{"compound": "ScNi", "space_group": "Pm-3m", "method": "vdW-DF2", "volume [Å³ per atom]": 17, "measured": "volume 15.94 Å³/atom (diffraction)"}
{"compound": "triclinic In2SiS3", "space_group": "P-1", "method": "r2SCAN+rVV10", "volume [Å³ per atom]": 25}
{"compound": "monoclinic ordered Rb0.5K0.5O2", "space_group": "C2/m", "method": "r2SCAN meta-GGA", "volume [Å³ per atom]": 18}
{"compound": "KSi25P5", "space_group": "Imm2", "method": "r2SCAN+rVV10", "volume [Å³ per atom]": 20}
{"compound": "trigonal Ti4B2N", "space_group": "P-3m1", "method": "r2SCAN meta-GGA", "volume [Å³ per atom]": 12}
{"compound": "SrSb2Te4", "space_group": "P-3m1", "method": "r2SCAN meta-GGA", "volume [Å³ per atom]": 35}
{"compound": "orthorhombic Sn2Si5C", "space_group": "Cmm2", "method": "HSE12s", "volume [Å³ per atom]": 20}
{"compound": "orthorhombic Au2SrGeS4", "space_group": "I222", "method": "r2SCAN+rVV10", "volume [Å³ per atom]": 24}
{"compound": "hexagonal IrSrAs", "space_group": "P63/mmc", "method": "r2SCAN meta-GGA", "volume [Å³ per atom]": 23}
{"compound": "monoclinic Cr2FeS4", "space_group": "C2/m", "system": "at 6 GPa", "method": "PET-OMat-S (machine-learned potential)", "volume [Å³ per atom]": 14, "measured": "Cr2FeS4 (Fd-3m) at ambient pressure: volume 17.83 Å³/atom (diffraction)"}
{"compound": "monoclinic ordered SrBr0.25Cl1.75", "space_group": "Pm", "method": "TM", "volume [Å³ per atom]": 30}
{"compound": "orthorhombic PtRhY2", "space_group": "Amm2", "method": "r2SCAN meta-GGA", "volume [Å³ per atom]": 22}
{"compound": "Ba2CoZnN", "space_group": "P4/mmm", "method": "SevenNet-l3i5 (machine-learned potential)", "volume [Å³ per atom]": 25}
{"compound": "tetragonal Au6PtCd", "space_group": "I4/mmm", "method": "GGA-PBEsol", "volume [Å³ per atom]": 17}
{"compound": "monoclinic C12TeF10", "space_group": "P21", "method": "r2SCAN+D4", "volume [Å³ per atom]": 13}
{"compound": "monoclinic Sn6Cu3Co8Zr7Sc3Li4Sb4", "space_group": "Cm", "method": "r2SCAN meta-GGA", "volume [Å³ per atom]": 17}
{"compound": "rhombohedral B2AsBi", "space_group": "R3m", "system": "+2% uniaxial strain along [11-20]", "method": "GGA-PBEsol", "volume [Å³ per atom]": 17}
{"compound": "V5MoFe4", "space_group": "P4/mmm", "method": "rVV10", "volume [Å³ per atom]": 13}
{"compound": "Y2Pd5Si2", "space_group": "P4/mmm", "method": "SevenNet-l3i5 (machine-learned potential)", "volume [Å³ per atom]": 18}
{"compound": "tetragonal PtMn7N2", "space_group": "P4/mmm", "method": "r2SCAN meta-GGA", "volume [Å³ per atom]": 13}
{"compound": "monoclinic Li4Co3FeP4O16", "space_group": "Pm", "method": "r2SCAN+U", "volume [Å³ per atom]": 10}
{"compound": "hexagonal Hf2S", "space_group": "P63/mmc", "method": "r2SCAN meta-GGA", "volume [Å³ per atom]": 19}
{"compound": "orthorhombic Hg2Mg5Pr", "space_group": "Immm", "method": "r2SCAN meta-GGA", "volume [Å³ per atom]": 24}
{"compound": "Fe3Ir4Cu", "space_group": "P4/mmm", "method": "MACE-MPA-0 (machine-learned potential)", "remark": "not the ground state", "volume [Å³ per atom]": 13}
{"compound": "β-Ga2Se3", "system": "+0.5% uniaxial strain along [010]", "method": "SevenNet-0 (machine-learned potential)", "volume [Å³ per atom]": 26, "measured": "unstrained Ga2Se3 (Cc): volume 24.56 Å³/atom (diffraction)"}